| crystal | space group | system | theory | result | experiment |
|---|---|---|---|---|---|
| SrMg$_{11}$Ni | P-1 | - | r2SCAN | electronic density of states near the Fermi level (within about 0.4 eV) 0.483 states/eV per atom | - |
| TaV5Ni2 | P-4m2 | - | HSE12s | electronic density of states near the Fermi level (within about 0.4 eV) 0.850 states/eV per atom | - |
| EuGe2-type CaSi$_{2}$ | - | - | LDA | electronic density of states near the Fermi level (within about 0.4 eV) 0.218 states/eV per atom | - |
| Hf2Ti2Al3 | Cmmm | Sc substituting for Hf, 1 in 8 | r2SCAN+D3(BJ)-ATM | electronic density of states near the Fermi level (within about 0.4 eV) 0.591 states/eV per atom | - |
| ScNi6Si6 | P-31m | Co substituting for Ni, 1 in 18 | PBEsol | electronic density of states near the Fermi level (within about 0.4 eV) 0.553 states/eV per atom | - |
| Zr$_{3}$Ti$_{3}$MnCo$_{2}$Pd$_{3}$ | Cmm2 | - | r2SCAN | electronic density of states near the Fermi level (within about 0.4 eV) 0.794 states/eV per atom; max. Γ phonon freq. (computed cell) 291.1 cm^-1; mixing energy relative to ZrTiCoPd and ZrTiMnPd in the P4mm structure 2.47 meV/atom | - |
| AlB2-type TaB2 | P6/mmm | Cd substituting for Ta, 1 in 24 | optB88-vdW | electronic density of states near the Fermi level (within about 0.4 eV) 0.312 states/eV per atom | - |
| Cu$_{3}$AgPb$_{2}$Te$_{6}$ | P1 | - | PBEsol | electronic density of states near the Fermi level (within about 0.4 eV) 0.522 states/eV per atom | - |
| L12 CrPt$_{3}$ | Pm-3m | - | TASK | electronic density of states near the Fermi level (within about 0.4 eV) 1.089 states/eV per atom; spin polarization ratio near the Fermi energy 47.39 %; max. atomic spin moment m$_{s}$ 3.532 μ_B | ordered moment 2.88 μB (for Cr, polarized neutron diffraction) |
| V9Ti2Re | Cmmm | +3% biaxial strain in the (010) plane | PBEsol | electronic density of states near the Fermi level (within about 0.4 eV) 1.518 states/eV per atom; total energy per atom referenced to zero strain 14.34 meV/atom; average in-plane stress (σ$_{xx}$ + σ$_{yy}$)/2 (tensile > 0) 4.872 GPa | - |
| BaSrCuO$_{2}$Se | I4/mmm | - | LAK | electronic density of states near the Fermi level (within about 0.4 eV) 0.298 states/eV per atom | - |
| Ti$_{2}$GaC | R-3m | - | HSE06 | electronic density of states near the Fermi level (within about 0.4 eV) 0.266 states/eV per atom | - |